Computed values

CaTiTeO6 (P312) by r²SCAN => computed energy band gap 3.1 eV
HfTiSe4 (P2/m) by r2SCAN+D3(BJ) (remark: doubtful: the gap is so narrow that the bands may be crossed or inverted) => computed energy band gap 0.1 eV
(101)-oriented Tl2SeBr6 surface (I4/m), slab thickness = 17.7 Å by HSE => computed energy band gap 2.7 eV
Be2SeTe (I-42d) by LDA => computed energy band gap 2.0 eV
Sc3ZnGa (Cmcm) by r²SCAN => computed energy band gap 0.0 eV
KUSe4 (C2/m) by HSE => computed energy band gap 1.4 eV
HfNb2Te4Se2 (P3m1) by HSE => computed energy band gap 0.0 eV
HgV2Cl4 (C2/m) by HSE => computed energy band gap 3.3 eV
LaZnAl (Imm2), +2% (001) biaxial strain by GGA-PBEsol => computed energy band gap 0.0 eV
Ga3BP4 (R3m) by GGA-PBEsol => computed energy band gap 0.7 eV
YAlO2S (P4mm) by HSE => computed energy band gap 4.7 eV
Y3Ir2NiAl3 (P-62m) by GGA-PBEsol => computed energy band gap 0.0 eV
Li2LaYTe4 (P2/m) by HSE => computed energy band gap 1.6 eV
wurtz-stannite Cu2CdSiSe4, [100]–[001] shear strain: +2.25% by HSE => computed energy band gap 1.6 eV
IrP3O9 (P-1) by r²SCAN => computed energy band gap 2.8 eV
Y2BeC2 (I4/mmm) by r2SCAN+rVV10 => computed energy band gap 0.0 eV
FeRh2 (I41/amd) by HSE => computed energy band gap 0.0 eV
Ti4SnSb (P-6m2), 1 + 1 superlattice by r2SCAN-L => computed energy band gap 0.0 eV
RbCaBrCl2 (P4/mmm) by HSE => computed energy band gap 5.9 eV
Ta3In2S6 (R32) by HSE (remark: doubtful: it relaxed to a cell whose proportions differ from the given one's by over 8%) => computed energy band gap 0.0 eV
CaInFeF6 (P312) by r²SCAN => computed energy band gap 1.3 eV
ordered AlSCl0.5Br0.5 (Cm), -1.2% (010) biaxial strain by HSE06+D3 => computed energy band gap 4.4 eV
TaRh2 (I41/amd) by optB86b-vdW => computed energy band gap 0.0 eV
C4H12N2O13Sr2 (P-1) by HSE => computed energy band gap 5.0 eV
KScGeCl6 (P-31c) by r2SCAN+rVV10 => computed energy band gap 3.4 eV
Rb2CeS2Cl2 (I4/mmm) by HSE => computed energy band gap 1.4 eV
V5O12 (P21/c) by r2SCAN+U => computed energy band gap 0.7 eV
Ca3Ga2As4 (C2/c) by HSE => computed energy band gap 1.2 eV
scheelite-type zirconium silicate by GW (G0W0@r2SCAN) => computed energy band gap 6.7 eV; vs measured: ZrSiO4 (I41/amd): band gap = 7.1 eV (estimate from synchrotron-excited luminescence spectra)
lead sulfide (P63mc) by HSE => computed energy band gap 0.7 eV; vs measured: PbS (NaCl type, Fm-3m): band gap = 0.42 eV
cadmium metastannate (C2/m) by r²SCAN => computed energy band gap 1.4 eV; vs measured: CdSnO3 (Pnma): band gap = 3.0 eV (powder)
ordered K0.5Rb0.5Co2Se2 (Cmmm) by PBEsol+DMFT => computed energy band gap 0.0 eV